According to r2SCAN with HSE06 band edges, O-site C (CO) in β-tantalum oxynitride [P21/c] (in the growth that favours it most) (remark: further charges may be stable) has a formation energy (charge +4, Fermi level at VBM) of -2.29 eV, a formation energy (charge +3, Fermi level at VBM) of -0.80 eV, a formation energy (charge +1, Fermi level at VBM) of 2.42 eV, a formation energy (charge 0, Fermi level at VBM) of 4.25 eV and a formation energy (charge -1, Fermi level at VBM) of 6.26 eV.

According to r2SCAN+rVV10, HgTlRbTe2 [P2/c] has an average net Bader charge per Rb atom of 0.81 e, an average net Bader charge per Tl atom of 0.35 e, an average net Bader charge per Hg atom of 0.09 e and an average net Bader charge per Te atom of -0.62 e.

According to r2SCAN+D3(BJ)-ATM, α-PbO2-type germanium dioxide (+1.5% shear strain between [010] and [100]) has a lowest zone-centre optic mode frequency (negative when imaginary) of 200.2 cm⁻¹, an ε∞ (isotropic average) of 4.087 and a n∞ (orientational average) of 2.022. When unstrained GeO2 (P42/mnm) is measured, the electronic permittivity is 4.4 (along c). When unstrained GeO2 (quartz, P3121) is measured, the refractive index is 1.735.

According to HSE06 + SOC, electrons in SiP2Se6 [R3] has a thermopower S with 1e+18 carriers/cm³ at 300 K of -320 uV/K, a thermopower S with 1e+19 carriers/cm³ at 300 K of -142 uV/K, a thermopower S with 1e+20 carriers/cm³ at 300 K of -40 uV/K and a thermopower S with 1e+21 carriers/cm³ at 300 K of -68 uV/K.

At the r2SCAN+U+rVV10 shifted to the HSE06 gap level, CoLiCl3 [P21/m] shows a photon energy at which the direct absorption coefficient reaches 1 μm⁻¹ of 4.65 eV, a theoretical offset of the absorption onset above the band gap of 0.10 eV, a photon energy at which the direct absorption coefficient reaches 10 μm⁻¹ of 4.82 eV, a 589 nm absorption coefficient due to k-conserving transitions of 0.00 per μm and an ideal solar cell efficiency for a 0.5 μm thick absorber with direct absorption only of 0.0 %.

At the r2SCAN+rVV10 level, a-Hf0.81Zr0.19O0.84N0.77 (remark: a learned potential made the glass) shows a mass density ρm of 9.199 g/cc, a tensile modulus of 158.890 GPa, an average number of nearest neighbors per cation of 5.961, an average bond length of 2.140 angstrom and a formation energy per atom (E_form) of -2.724 eV per atom.

At the r2SCAN shifted to the HSE06 gap + SOC level, Bi2K8Te [Immm] shows a refractive index along the a axis at 589 nm of 2.55, a refractive index n along [010] at λ = 589 nm of 2.85 and a c-axis refractive index at 589 nm of 2.81.

At the r2SCAN level, the (10-12) face of Hf2SrN3 [P-3m1] shows an electron work function of 1.8 eV.